1. trigonal ordered Ga0.5Al0.5N (P3m1): HSEsol computed bandgap energy 4.2 eV
2. orthorhombic Hg3Na5 (Pbam): PBE computed bandgap energy 0.0 eV
3. PbGeO3 (Pm-3m), +2% uniaxial strain along [001], other dimensions held: HSE06 computed bandgap energy 0.7 eV [expt.: PbGeO3 (phase not stated): optical gap 3.94 eV (powder, nanostructure, flower-like microstructures of nanorods 100-300 nm wide, optical absorption edge)]
4. monoclinic Cu2GeS3: HSEsol computed bandgap energy 1.4 eV [expt.: band gap 1.65 eV (powder, 295 K, quantum-efficiency edge)]
5. triclinic OsC3O3I3 (P-1): r²SCAN+rVV10 computed bandgap energy 1.2 eV
6. 2H-SiC, under 10 GPa: GFN1-xTB (tight binding) computed bandgap energy 2.6 eV [expt.: SiC (2H, P63mc) at ambient pressure: band gap 3.33 eV (indirect, exciton gap)]
7. rhombohedral Al4C3 (R-3m), under 4 GPa: PBEsol computed bandgap energy 1.2 eV [expt.: Al4C3 (R-3m) at ambient pressure: band gap 2.0 eV (approximate value)]
8. orthorhombic VInO4: HSE06 computed bandgap energy 4.7 eV
9. rhombohedral MnGeTe2 (R-3m): r2SCAN computed bandgap energy 0.3 eV
10. monoclinic HgCd4Mg3Se8 (Pm), ε_biax = -2% in the (010) plane: WC computed bandgap energy 0.8 eV
11. tetragonal Hg2MgTe3 (I-4m2): r²SCAN+rVV10 computed bandgap energy 0.5 eV
12. monoclinic LiBe2BO3F2 (P2_1): HSE06 computed bandgap energy 8.0 eV
13. rhombohedral OsCs2O4Cl2 (R3m): r²SCAN+rVV10 computed bandgap energy 1.7 eV
14. cubic NiHfGe (F-43m), in the unit cell of HfNiSn: PBEsol computed bandgap energy 0.5 eV
15. orthorhombic NaOCN (Fdd2): PBE computed bandgap energy 4.5 eV
16. orthorhombic AuMg2Ca (Pnma): r2SCAN computed bandgap energy 0.0 eV
17. trigonal Tl6Hg2Ba (P-31m), treated as non-magnetic: r²SCAN+rVV10 computed bandgap energy 0.0 eV
18. rhombohedral SbIO6 (R-3): r2SCAN computed bandgap energy 1.9 eV
19. rhombohedral W2BaTl2O8 (R-3m): HSE06 computed bandgap energy 5.0 eV
20. MgAl2Se4 (R-3m): DD-RSH-CAM with spin-orbit coupling computed bandgap energy 2.5 eV
21. orthorhombic PdOsAs4 (Fdd2): HSE06 computed bandgap energy 0.6 eV
22. tetragonal ULi4O5 (I4/m): r²SCAN+rVV10 computed bandgap energy 2.4 eV
23. NiPtCuGa (P4/nmm): r2SCAN computed bandgap energy 0.0 eV
24. RbNiWCl6 (P2221): r²SCAN+U+rVV10 computed bandgap energy 2.8 eV